Calculated properties

Formula, Symmetry, Case, measured, Method, Remark, Result
ScZr2Zn3, No. 123, -, -, r2SCAN, "metallic, and in good metals electrons carry most of the heat", bulk over shear modulus 2.29; longitudinal sound speed 5.04 km/s; transverse sound speed 2.65 km/s; mean sound speed 2.96 km/s; Debye temperature 334 K; minimum lattice thermal conductivity 0.83 W/(m K)
ZrCr2, Cmcm, -, -, r2SCAN, -, highest phonon frequency 311 cm-1; mean phonon frequency 173 cm-1; Debye temperature of the mean phonon frequency 331 K; widest phonon gap 0 cm-1; zero point energy 32.1 meV/atom; isochoric specific heat at 298 K 0.360 J/(g K)
3R-gallium selenide, -, "Zn incorporated on the Se sublattice (Zn_{Se}) (site 2 of 2), 1 in every 14 substituted", undoped GaSe (R3m): band gap = 2.0 eV, RS-DDH, doubtful, calculated widest gap near the Fermi level 0.802 eV
C12H10CoKN10, No. 15, -, -, r2SCAN+rVV10, -, field gradient Vzz (K) 1.30 ×10²¹ V/m²; field gradient's asymmetry (K) 0.34; quadrupole coupling size (K) 1.90 MHz; highest NQR line (K) 0.969 MHz; field gradient Vzz (Co) -0.39 ×10²¹ V/m²; field gradient's asymmetry (Co) 0.79
Cu2ZnSiTe2S2 (0 0 1) surface, No. 5, "outermost layer half a plane of Zn, subsurface Te, from the bulk band edges", -, HSE06, -, surface ionization energy 5.57 eV
Tl3IF2, No. 11, -, -, r2SCAN+rVV10, -, calculated band gap 2.77 eV
SnGe2Si9, No. 8, "Ga incorporated on the Sn sublattice (Ga_{Sn}), 1 in every 4 substituted", -, HSE06, -, calculated gap between filled and empty levels 0.000 eV
Hf2AlSn, No. 11, -, -, r2SCAN, -, states at the Fermi level per eV per atom of its element (Hf 5d) 0.73; states at the Fermi level per eV per atom of its element (Al 3p) 0.098; states at the Fermi level per eV per atom of its element (Sn 5s) 0.007; states at the Fermi level per eV per atom of its element (Sn 5p) 0.086
orthorhombic Cu2GeTe3(101) on rhombohedral Ge4As2Te7(0001), -, -, -, r2SCAN+rVV10 with HSE06 band edges, this method failed a lab check: a barrier's change between two metals on one substrate, hole barrier -0.08 eV
La3PdAg, No. 2, -, -, r2SCAN, -, nearest neighbours (Ag–Ag) 2.87 Å; nearest neighbours (Pd–Pd) 2.93 Å; nearest neighbours (La–Pd) 2.96 Å
Pd(AsF6)2 (0 1 -2) surface, No. 2, "outermost layer half a plane of F, subsurface half a plane of F, half a plane of PdAs2, half a plane of F, half a plane of F and 2 F, from the bulk band edges", -, HSE06, -, surface electron affinity 6.80 eV
Ta5Ge3, I4/mcm, -, -, "HSE06, corrected for spin-orbit coupling", -, energy of formation -0.51 eV per atom